First-principles data

| Crystal | Symmetry | System | Method | Remark | Result | expt. |
|---|---|---|---|---|---|---|
| NaFeUN3 | P21/m | - | HSE06 | - | computed band gap 2.28 eV | - |
| Ba2SiSe4 | P21/m | - | HSE06 | - | computed least direct gap 3.30 eV | - |
| calcium copper gold germanide (Ca3CuAu6Ge4) | Imm2 | - | r2SCAN | - | resistivity times mean free path along worst axis 40.7 ×10⁻¹⁶ Ω m² | - |
| Ba2ZnGe2O7 | P-421m | electrons | r2SCAN+SOC | - | highest power factor over relaxation time (300 K) 2.6 ×10¹⁰ W/(m K² s); highest power factor over relaxation time (600 K) 7.1 ×10¹⁰ W/(m K² s); highest power factor over relaxation time (900 K) 13 ×10¹⁰ W/(m K² s) | - |
| Ba3VO6 | Cmc21 | - | r2SCAN | - | shear modulus 18.8 GPa; Young's modulus 50.1 GPa; Poisson ratio 0.34; density 4.69 g/cm³; hydrostatic bulk modulus 49.4 GPa; universal anisotropy index 0.94 | - |
| Rb4GeBr6 | R-3c | - | HSE06 | - | computed band gap 4.40 eV | - |
| intermetallic Ni2Pd3Au | P4/mmm | - | r2SCAN | - | states at the Fermi level per eV per atom of its element (Ni 3d) 1.60; states at the Fermi level per eV per atom of its element (Pd 4d) 0.63; states at the Fermi level per eV per atom of its element (Au 5d) 0.16 | - |
| Sc2NiGeO6 | R3 | - | r2SCAN+U shifted to the HSE06 gap | - | onset of direct absorption at 1 per μm 5.42 eV; computed onset above band gap 0.05 eV; onset of direct absorption at 10 per μm 5.94 eV; direct absorption at 589 nm 0.00 per μm; efficiency of an ideal solar cell 0.5 μm thick by direct absorption 0.0 % | - |
| BaAgO2 | P4/mmm | - | PBEsol | - | resistivity times mean free path, ρλ (in the basal plane) 15.71 10⁻¹⁶ Ω m²; resistivity times mean free path, ρλ (along c) 2047 10⁻¹⁶ Ω m² | - |
| copper beryllium aluminum telluride (CuBe2AlTe4) | I-42m | - | AMSET without the carriers' screening of phonons (r2SCAN's bands fitted to HSE06's, with spin-orbit coupling) | - | mobility of electrons at 900 K by AMSET 44 cm²/(V s); peak power factor with electrons at 900 K by AMSET 48.9 μW/(cm K²); Seebeck coefficient with 10¹⁹ electrons per cm³ at 900 K by AMSET -472 μV/K; peak figure of merit with electrons at 900 K for an assumed lattice 1.78; mobility of electrons at 900 K by AMSET along the second-best axis 40 cm²/(V s); rate at which polar phonons scatter electrons in the pure crystal at 900 K 69.0 per ps | - |
| indium zirconium telluride (InZr4Te8) | P-3m1 | spin-orbit: if heavy | the Boltzmann equation for a metal (on r2SCAN's electron-phonon coupling, with PBEsol's spin-orbit correction) | - | phonon-limited resistivity at 300 K 135.19 μΩ cm; phonon-limited resistivity at 300 K along the best direction in r2SCAN, with any correction for spin-orbit coupling 94.68 μΩ cm; ratio of the highest to the lowest resistivity by direction in r2SCAN, with any correction for spin-orbit coupling 9.87; mean free path of electrons at 300 K in r2SCAN, with any correction for spin-orbit coupling 3.8 nm; Drude lifetime of the electrons at 300 K in r2SCAN, with any correction for spin-orbit coupling 10.0 fs; resistivity at 300 K of a square wire 8 nm wide in r2SCAN, with any correction for spin-orbit coupling 125.9 μΩ cm | - |
| ordered CaMg0.5Zn0.5Bi2 | I-4m2 | - | r2SCAN+rVV10 | - | field gradient Vzz (Ca) 0.38 ×10²¹ V/m²; field gradient's asymmetry (Ca) 0.03; quadrupole coupling size (Ca) 0.377 MHz; highest NQR line (Ca) 0.081 MHz; field gradient Vzz (Mg) -0.33 ×10²¹ V/m²; field gradient's asymmetry (Mg) 0.00 | - |
| C18H12F4I2N2 | P-1 | - | r2SCAN+rVV10 | - | bulk over shear modulus 1.97; longitudinal sound speed 3.32 km/s; transverse sound speed 1.82 km/s; mean sound speed 2.03 km/s; Debye temperature 268 K; minimum lattice thermal conductivity 0.76 W/(m K) | - |
| amorphous GeSiSe (atomic ratio Ge:Si:Se = 50:8:42) | - | - | r2SCAN+rVV10 | a learned potential made the glass | density 4.64 g/cm³ | - |
| film of ZrGe2(010) on Cu(111), fit 3 | - | - | r2SCAN+rVV10 | - | work of separation 2.82 J/m²; shortest distance across 2.31 Å; contact potential -0.533 eV | - |
| lithium metatantalate (LiTaO3) | P-1 | - | PBEsol | - | volume 12.2 Å³/atom | LiTaO3 (R3c): volume = 10.57 Å³/atom (293 K, diffraction) |
| Ca3C3Cl2 | Cmcm | (130)-oriented surface, Cl termination above Ca, from the bulk band edges | HSE06 | - | surface ionization energy 3.76 eV | - |
| intermetallic Pt2CuAu | I4/mmm | - | r2SCAN+SOC | - | volume 15.0 Å³/atom | - |
| Ta2NbC2 | C2/c | - | r2SCAN | - | states at the Fermi level per eV per atom of its element (Ta 5d) 0.46; states at the Fermi level per eV per atom of its element (Nb 4d) 0.51; states at the Fermi level per eV per atom of its element (C 2p) 0.083 | - |
| Os2GdCP | Cmcm | - | r2SCAN | - | shear modulus 81.8 GPa; Young's modulus 219 GPa; Poisson ratio 0.34; density 12.9 g/cm³; hydrostatic bulk modulus 223 GPa; universal anisotropy index 0.44 | - |
| Sr3VO6 | Cmc21 | - | r2SCAN | - | mean Bader charge (Sr) 1.62 e; mean Bader charge (V) 2.22 e; mean Bader charge (O) -1.18 e | - |
| ordered Hf0.75Ti0.25Se2 | R-3m | at 6 GPa | vdW-DF2 | - | computed band gap 0.00 eV | - |
| V4MoMn | P4/mmm | - | r2SCAN | - | mean Bader charge (V) 0.37 e; mean Bader charge (Mo) -0.76 e; mean Bader charge (Mn) -0.72 e | - |
| RbKGeF6 | P312 | - | PET-MAD-S 1.6 (machine-learned potential) | - | formation energy -2.97 eV/atom | - |